Simulation summary

Calculations on FrBiTe2 (R-3m) with r2SCAN shifted to the HSE06 gap with spin–orbit coupling yield a refractive index at 589 nm (E ⊥ c) of 4.12 and a n (E ∥ c, λ = 589 nm) of 4.03. With hybrid DFT (HSE06), we obtain for Si vacancy in HfSiO4 (I41/amd) (remark: v_Si(-4) may not be converged; v_Si can rearrange into a lower defect) a total magnetic moment in charge state -4 of 0 μ_B. With r2SCAN+rVV10, we obtain for Ra3Ti2S7 (I4/mmm) an electron effective mass for density of states calculations of 0.75 m0, an effective conduction band density of states (300 K) of 1.6e+19 cm^-3, an energy distance from the lowest conduction band to the next of 0.01 eV, a mh of 0.83 m0, a valence-band density-of-states effective mass of 1.8 m0 and a NV (300 K) of 6e+19 cm^-3. Calculations on the half-Heusler ThNiSn (110)/tetragonal CuAlSe2 (110) interface with r2SCAN+rVV10 with HSE06 band edges yield a VBM of ThNiSn relative to CuAlSe2 of 0.983 eV and a CBM of ThNiSn relative to CuAlSe2 of -1.09 eV. Calculations on CsCdHSe2 (Cmme) with r2SCAN+rVV10 yield an electric field gradient Vzz at Cs of 6.10 ×10²¹ V/m², an EFG asymmetry (Cs) of 0.30, a Cs quadrupolar coupling magnitude of 0.506 MHz, a position of the highest-frequency peak in the cesium NQR spectrum of 0.107 MHz, an electric field gradient Vzz at Cd of 4.41 ×10²¹ V/m² and an EFG asymmetry (Cd) of 0.06. Calculations on CsTaSiS5 (P-1) with r2SCAN+rVV10 yield an energy separation between the two highest valence bands of 0.07 eV. Calculations on Tc2P3 (C2/m) with HSE06 with spin–orbit coupling yield an undoped electrical conductivity over relaxation time at 300 K of 170 ×10¹⁸ per Ω m s, an undoped electrical conductivity over relaxation time at 600 K of 170 ×10¹⁸ per Ω m s and an undoped electrical conductivity over relaxation time at 900 K of 170 ×10¹⁸ per Ω m s. With PBEsol+SOC, we obtain for MnHg3Se4 (P-43m) (alternating spin-up and spin-down (110) planes) a magnetic moment per atom of 0.00 μ_B/atom. Calculations on TaNb6Zn (Amm2) with DFT (r2SCAN) yield an ωp of 5.25 eV, an RMS Fermi velocity of 4.07 ×10⁵ m/s, a bulk resistivity × electron mean free path of 8.31 ×10⁻¹⁶ Ω m², a smallest principal plasma frequency of 4.79 eV, a maximum plasma frequency of 6.05 eV and a ρλ product along the best axis of 5.91 ×10⁻¹⁶ Ω m². Calculations on electrons in baddeleyite-type hafnium(IV) oxide with PBEsol on HSE06 bands yield a carrier drift mobility (300 K) of 23 cm²/(V s), a weighted mobility μw at 300 K of 49 cm²/(V s), a diffusion coefficient D at 300 K of 0.59 cm²/s, a transport lifetime τtr at 300 K of 19 fs, a percentage of resistivity due to acoustic-phonon scattering, rounded to the nearest 5 percent of 10 and a conductivity effective mass at 300 K of 1.5 m0. With DFT (r2SCAN), we obtain for MnCo4Zn2 (Cmmm) an absorption cross section per unit volume of a small sphere in water from 400 to 700 nm of 16 μm²/μm³ and an absorption cross section per unit volume of a small sphere in water from 700 to 1350 nm of 4.9 μm²/μm³. With DFT (r2SCAN), we obtain for Co2CrS4 (Imma) a 44 component of the elastic stiffness tensor in Voigt notation of 59.4 GPa, a 55 component of the elastic stiffness tensor in Voigt notation of 55.1 GPa and a 66 component of the elastic stiffness tensor in Voigt notation of 44.1 GPa. With DFT (r2SCAN), we obtain for Ag2HgCl2F2 (C2/m) an electron effective mass for density of states calculations of 0.36 m0, an effective conduction band density of states (300 K) of 5.4e+18 cm^-3, an energy distance from the lowest conduction band to the next of 3.88 eV, a mh of 1.9 m0, a valence-band density-of-states effective mass of 4.9 m0 and a NV (300 K) of 2.7e+20 cm^-3. With SCAN+rVV10, we obtain for silver aluminium diselenide (R-3m) a calculated minimum vertical band gap of 1.735 eV. In experiments on AgAlSe2 (I-42d), the band gap is 2.55 eV. With r2SCAN+D4, we obtain for Cs2K3NaH4Br2 (Amm2) (remark: doubtful) a hole effective mass mh* harmonically averaged over directions of 2.435 m0. Calculations on Zr(AsO4)F (C2/m) with DFT (r2SCAN) yield an average Zr vibrational frequency ωav of 227 cm⁻¹, an average As vibrational frequency ωav of 347 cm⁻¹, an average O vibrational frequency ωav of 470 cm⁻¹ and an average F vibrational frequency ωav of 306 cm⁻¹. Calculations on holes in BYF (C2/m) with HSE06 with spin–orbit coupling (remark: The holes are so heavy that they may hop rather than move in bands, which the calculation assumes) yield a Seebeck coefficient at 900 K and a carrier concentration of 1e+18 cm⁻³ of 866 uV/K, a Seebeck coefficient at 900 K and a carrier concentration of 1e+19 cm⁻³ of 668 uV/K, a Seebeck coefficient at 900 K and a carrier concentration of 1e+20 cm⁻³ of 470 uV/K and a Seebeck coefficient at 900 K and a carrier concentration of 1e+21 cm⁻³ of 273 uV/K. With DFT (r2SCAN), we obtain for Zr4CoAg (P4/mmm) a magnetic moment per atom of 0.00 μ_B/atom. With DFT (r2SCAN), we obtain for Hf2Ni12Si7 (P-3) a 15 component of the elastic stiffness tensor in Voigt notation of -0.7 GPa. With DFT (r2SCAN), we obtain for Cd4ZnS5 (R3m) an axial strain εa (%) at a volume strain of 1% of 0.36 and a per cent change in c-axis length for a unit-cell volume change of 1 per cent of 0.28. Calculations on a sheet of MgAl2Se4 (R-3m) (number of layers: 2) with DFT (LDA) yield a cleavage energy Ecl of 0.13 J m⁻². Calculations on holes in Hg2BeTe3 (Cmc21) with r2SCAN with spin–orbit coupling (remark: The undoped crystal's own electrons and holes change the coefficient by 10 μV/K or more up to 10¹⁸ per cm³ at 900 K, and the second set's often at heavier doping and lower temperature too. Those values hang on the gap, and on giving electrons and holes the same relaxation time. r2SCAN usually makes a gap too narrow. HSE06 gives these bands a gap of 0.93 eV) yield a (PF/τ)_max (300 K) of 3.7 ×10¹⁰ W/(m K² s), a (PF/τ)_max (600 K) of 12 ×10¹⁰ W/(m K² s) and a (PF/τ)_max (900 K) of 21 ×10¹⁰ W/(m K² s). With r2SCAN+U, we obtain for KFeCr2O8 (C2/m) a dNN(Cr–O) of 1.60 Å, a dNN(Fe–O) of 1.98 Å and a dNN(K–O) of 2.78 Å. With DFT (r2SCAN), we obtain for Pd14AuAl (Amm2) a magnetic moment per atom of 0.22 μ_B/atom.